crystal  symmetry  system  lab value  method  remark  result
InS  #160  S-site N (N(S)), site 3a at 0 0 0.29, in the growth that favours it most  -  r2SCAN+rVV10 with HSE06 band edges  -  E_f(q = +1, EF = E_VBM) 2.93 eV; E_f(q = 0, EF = E_VBM) 2.44 eV; E_f(q = -1, EF = E_VBM) 3.14 eV
ordered Ga1.5Al0.5O3(010) surface  #2  -  -  r2SCAN  -  surface energy γ 0.75 J/m^2
L12 NbRu3  -  -  -  r2SCAN  -  average linear CTE at 100 K 5.7 ×10⁻⁶ K⁻¹; average linear CTE at 200 K 7.8 ×10⁻⁶ K⁻¹; average linear CTE at 300 K 8.3 ×10⁻⁶ K⁻¹; average linear CTE at 400 K 8.5 ×10⁻⁶ K⁻¹; average linear CTE at 500 K 8.7 ×10⁻⁶ K⁻¹; average linear CTE at 700 K 8.9 ×10⁻⁶ K⁻¹
KGdCoO3  #63  -  -  r2SCAN+U  -  ⟨q_Bader⟩(K) 0.85 e; ⟨q_Bader⟩(Gd) 2.08 e; ⟨q_Bader⟩(Co) 1.16 e; ⟨q_Bader⟩(O) -1.36 e
TlPb2BrCl4  #12  -  -  r2SCAN+rVV10  -  size of the Br NMR quadrupolar coupling CQ 122 MHz; Br NQR frequency ν_NQR (highest line) 62.0 MHz
Ba4CuO5  #87  -  -  r2SCAN  -  density ρ 6.175 g cm⁻³; mean nearest-neighbour distance 2.359 Å; lattice parameter a 8.187 Å; c 5.560 Å; mean distance d_avg of the 6 nearest atoms from the Ba site 2.737 Å
Na5Nd4Si4O16F  #82  Nd-site Zr (Zr(Nd))  -  r2SCAN with HSE06 band edges  further charges may be stable  E_ZPL (hole capture, initial charge 0) 5.30 eV; Franck–Condon shift for hole capture at charge 0 1.26 eV; average vibrational quantum for hole capture by a center of charge 0 68 meV; lower limit of the Huang-Rhys parameter for hole capture at q = 0 18.7; classical nonradiative hole-trapping barrier (defect charge 0 before capture) 3.22 eV; emission peak energy for radiative hole capture in charge state 0 4.04 eV
MgCd2S2Se  #8  -  -  DSH  -  computed widest band gap in the vicinity of the Fermi level 3.037 eV; computed occupied-unoccupied gap 3.037 eV
Pb2SnCd2Te5  #160  -  -  r2SCAN  -  formation energy from the elements -0.41 eV/atom
half-Heusler TiCoSb  -  -  -  rVV10  -  bulk modulus K 138 GPa
Fd-3m YPt2(100) on Pm-3m Ni3Si(100)  -  -  -  r2SCAN+rVV10  -  interfacial work of separation 3.78 J/m^2; shortest distance across the interface 2.47 Å; Φ(YPt2) − Φ(Ni3Si) -0.62 eV
Na2SiO2(OH)2·4H2O  P-1  Al on Si's site  -  HSE06  further charges may be stable  E(+1/0) - E_VBM 1.23 eV; E_CBM - E(+1/0) 5.18 eV; E(0/-1) - E_VBM 1.39 eV; E_CBM - E(0/-1) 5.02 eV
cinnabar CdTe  #152  -1.2% biaxial strain in the (10-10) plane  unstrained CdTe (F-43m): volume 34.01 Å³/atom (diffraction)  PBEsol  -  volume per atom 30.0 Å3/atom
Mg2ZrO4  P4122  -  -  r2SCAN+U  -  formation energy from the elements -3.24 eV/atom
ringwoodite (Mg2SiO4)  -  +3% uniaxial strain along [111]  -  r2SCAN  -  strain energy 8.456 meV atom⁻¹; σ_uniaxial (tensile > 0) 10.05 GPa
O3-NaCrO2  -  -  -  HSE06  -  computed band gap Eg 4.86 eV
Cu2SiS3  #36  antisite Cu on the Si sublattice (Cu(Si))  -  DD-RSH-CAM  -  E_ZPL (hole capture, initial charge -3) 2.82 eV; Franck–Condon shift for hole capture at charge -3 0.18 eV; average vibrational quantum for hole capture by a center of charge -3 42 meV; lower limit of the Huang-Rhys parameter for hole capture at q = -3 4.2; classical nonradiative hole-trapping barrier (defect charge -3 before capture) 9.79 eV; emission peak energy for radiative hole capture in charge state -3 2.64 eV
TiCuSn4  #124  -  -  r2SCAN  -  average atomic basin volume of titanium from Bader analysis 12.5 Å3; average atomic basin volume of copper from Bader analysis 15.0 Å3; average atomic basin volume of tin from Bader analysis 25.0 Å3
BiSnSbO6  P-31c  Sn on Bi's site, in the growth that favours it most  -  r2SCAN with HSE06 band edges  further charges may be stable  E_f(q = 0, EF = E_VBM) 1.95 eV; E_f(q = -1, EF = E_VBM) 3.88 eV
KTlNiF6  #163  -  -  r2SCAN+U  -  EFG Vzz (Ni) 0.21 ×10²¹ V/m²; quadrupole asymmetry parameter for nickel 0.00; size of the Ni NMR quadrupolar coupling CQ 0.839 MHz; Ni NQR frequency ν_NQR (highest line) 0.420 MHz; EFG Vzz (F) -8.07 ×10²¹ V/m²; quadrupole asymmetry parameter for fluorine 0.99
MnRh3Sb4  P-31m  -  -  r2SCAN+rVV10  -  volume per atom 19.4 Å3/atom
TaCrSi  #189  -  -  r2SCAN  -  formation energy from the elements -0.44 eV/atom
CaBi2MnO6  R3  -  -  r2SCAN+U  -  energy above the ground-state hull 68 meV atom⁻¹; density ρ 7.54 g cm⁻³; spin-orbit-corrected formation energy per atom -1.808 eV/atom
Mg5In2  #72  -  -  r2SCAN  -  wavenumber shift per unit pressure of the highest-lying mode 9.6 cm-1/GPa; Gruneisen parameter of the highest phonon mode 1.53; smallest Gruneisen parameter of phonon modes at 50 cm-1 and above 1.1; elastic bulk modulus 45 GPa
antifluorite Ca2Sn  -  -  Ca2Sn (Pnma): density 3.47 g/cm³ (single crystal, 273 K)  r2SCAN  -  energy above the ground-state hull 12 meV atom⁻¹; cohesive energy 3.23 eV/atom; density ρ 3.08 g cm⁻³; spin-orbit-corrected formation energy per atom -0.756 eV/atom
TlBiTe2(10-11) surface  #166  top layer a half layer of Tl, then Te, from the bulk band edges  -  r2SCAN+rVV10  -  VBM depth below vacuum 4.61 eV
Mg3MoH6  #148  -  -  r2SCAN shifted to the HSE06 gap  -  computed absorption onset relative to the band gap 0.15 eV; direct-transition absorption onset at α = 10 × 10⁴ cm⁻¹ 1.96 eV; theoretical maximum power conversion efficiency of a 0.5 μm thick solar cell from direct absorption 22.1 %
Ca2MgBiN  P4/mmm  electrons  -  r2SCAN + spin-orbit coupling  The undoped crystal's own electrons and holes change the coefficient by 10 μV/K or more up to 10¹⁹ per cm³ at 300 K, up to 10¹⁹ at 600 K and up to 10²⁰ at 900 K, and the second set's often at heavier doping and lower temperature too. Those values, of which some even have their sign reversed, hang on the overlap, and on giving electrons and holes the same relaxation time. r2SCAN can close a real gap. HSE06 gives these bands no gap  Seebeck coefficient S at T = 300 K and doping concentration 1e+18 cm⁻³ 20 μV/K; Seebeck coefficient S at T = 300 K and doping concentration 1e+19 cm⁻³ 5 μV/K; Seebeck coefficient S at T = 300 K and doping concentration 1e+20 cm⁻³ -34 μV/K
Ca2Rh4GaAs3  #115  -  -  r2SCAN  -  ⟨q_Bader⟩(Ca) 1.42 e; ⟨q_Bader⟩(Rh) -0.59 e; ⟨q_Bader⟩(Ga) 0.44 e; ⟨q_Bader⟩(As) -0.31 e
O  #12  at 3 GPa  -  TASK  -  computed direct band gap 1.357 eV
Zr2NI2  #164  -  -  rev-vdW-DF2  -  single-layer E_vac − E_VBM (E_vac − EF for a metal) 3.72 eV; net magnetic moment per unit area of a freestanding monolayer 0 μB per nm²; computed Eg(monolayer) − Eg(bulk) 0.00 eV; vacuum potential step across an isolated monolayer 0.00 eV
cubic BN(110) deposited on cubic ZrCoBi(110)  -  -  -  r2SCAN+rVV10 with HSE06 band edges  -  valence band offset (BN relative to ZrCoBi) -1.67 eV; conduction band offset (BN relative to ZrCoBi) 2.82 eV